Calculated properties

HoMnO3 (P63cm) / PBE+U / ΔHf -2.98 eV atom⁻¹
Bi6ZnO7(PO4)2 (C2), O_i / r2SCAN with HSE06 band edges / N_unpaired (q = +3) 1 / N_unpaired (q = +2) 0.00 / N_unpaired (q = +1) 1 / N_unpaired (q = 0) 0.00 / N_unpaired (q = -2) 0.00
CaAu2SnS4 (I222) / HSE06 + spin-orbit coupling / undoped a-axis Seebeck coefficient at 900 K -706 μV K⁻¹ / intrinsic Seebeck coefficient along the c axis at 900 K 396 μV K⁻¹
CaCoGa (P4/nmm) / DFT-r2SCAN / Vzz(Ca) -0.02 ×10²¹ V/m² / Vzz(Co) 3.73 ×10²¹ V/m² / asymmetry parameter of the electric field gradient at Co 0.00 / magnitude of CQ(Co) 37.9 MHz / highest Co NQR frequency 8.12 MHz / Vzz(Ga) 2.74 ×10²¹ V/m²
TaNbMo2 (P4/mmm) / DFT-r2SCAN / bulk modulus B0 235 GPa
Ni6AuZn5 (P2/m) / DFT-r2SCAN / colour parameter L* 79 / CIELAB red-green coordinate a* 0.00 / b* coordinate in CIELAB colour space 11 / metric chroma C*ab 11
Nb2VRh (P42/mmc) / DFT-r2SCAN / Vzz(Nb) 12.3 ×10²¹ V/m² / asymmetry parameter of the electric field gradient at Nb 0.14 / magnitude of CQ(Nb) 95.3 MHz / highest Nb NQR frequency 15.8 MHz / Vzz(V) 0.15 ×10²¹ V/m² / asymmetry parameter of the electric field gradient at V 0.00
HfZr2C2 (Immm) / DFT-r2SCAN / mean interband ε″ (800–2500 nm) 17
C6H7IN2S (P-1) / r2SCAN+rVV10 / magnitude of CQ(I) 88.7 MHz / highest I NQR frequency 23.6 MHz
Mg2GeO4 (Imma), on the lattice of Mg2SiO4 / rigid-ion Morse (force field) (remark: without LO-TO splitting) / maximum zone-center phonon frequency (no LO-TO splitting) 953 cm⁻¹; vs experiment: unstrained Mg2GeO4 (Fd-3m): highest zone-centre phonon = 777 cm⁻¹ (powder, Raman)
Sr2GaGeN (P21/m), n-type carriers / HSE06 + spin-orbit coupling / largest ratio of power factor to scattering time at 300 K 11 ×10¹⁰ W/(m K² s) / largest ratio of power factor to scattering time at 600 K 26 ×10¹⁰ W/(m K² s) / largest ratio of power factor to scattering time at 900 K 40 ×10¹⁰ W/(m K² s)
MgRh2B2 (Fddd) / DFT-r2SCAN / unscreened free-carrier plasma energy ħω_p 1.77 eV / lowest of the three principal unscreened plasma energies 1.03 eV / energy of the lowest plasmon mode 15.26 eV / total solar absorptance of an opaque surface 50 % / visible transmittance T_vis at a film thickness of 10 nm 28 % / energy width ΔE of the hyperbolic window 0.21 eV
Mg6SnAl (P4/mmm) / DFT-PBEsol / softest optical mode frequency at q = 0 (negative if unstable) 88.83 cm⁻¹ / e-ph resistivity at 300 K (I ∥ ab) 7.419 μΩ-cm / phonon-limited resistivity along the c axis at 300 K 8.023 μΩ-cm / electron-phonon coupling constant λ 0.382 / electron mean free path at 300 K 13.90 nm
HfTiSe4 (C2/m), on the lattice of HfSnSe4 / rVV10 / softest optical mode frequency at q = 0 (negative if unstable) -91.29 cm⁻¹
HfCu5Zn7 (Imm2) / DFT-r2SCAN / energy width ΔE of the hyperbolic window 0.00 eV / mean interband ε″ (800–2500 nm) 66
Cd2ZnSe3 (Imm2) / AMSET (on r2SCAN's bands) / electron mobility in the cell 483.5 cm²/Vs / μp in the cell 27.9 cm²/Vs
Cd2Zn3S4Se (1 0 0) surface (I-4m2), 7.9 Å film / AM05 (remark: doubtful: it includes the strain energy of another functional's geometry) / surface formation energy 0.44 J m⁻²
Tb3Os (Pnma) / DFT-r2SCAN / ΔHf -0.28 eV atom⁻¹
grossular (Ca3Al2Si3O12) / DFT-r2SCAN / frequency of the most intense IR-active phonon 438 cm⁻¹ / intensity of the strongest IR band 4489 km/mol / total IR intensity 15043 km/mol / maximum polar LO phonon wavenumber 1001 cm⁻¹
beta-Ga2O3, V_O-In_Ga complex / DFT-r2SCAN / metastable double donor level (+2/+1) above Ev 2.04 eV / metastable donor level (+1/0) above Ev 1.27 eV
Lu2MoO6 (P321) / r2SCAN+U / atomic volume 12.8 Å3/atom
cubic ZnS(110)/PbS(110) interface / r2SCAN+rVV10 with HSE06 band edges / valence band offset of ZnS with respect to PbS -1.10 eV / conduction band offset of ZnS with respect to PbS 1.86 eV
ZnPtF6 (R-3) / DFT-r2SCAN / maximum phonon frequency 648 cm⁻¹ / highest long-wavelength LO phonon frequency ωLO 640 cm⁻¹ / phonon band center 299 cm⁻¹ / equivalent Debye temperature for the first phonon frequency moment 574 K / largest phonon DOS gap 184 cm⁻¹ / vibrational zero-point energy 55.7 meV per atom
Ti5Al2C3(0001)/CdTe(110) stack / r2SCAN+rVV10 / smallest cross-interface atomic separation 2.67 Å / potential step due to the interface dipole 0.732 eV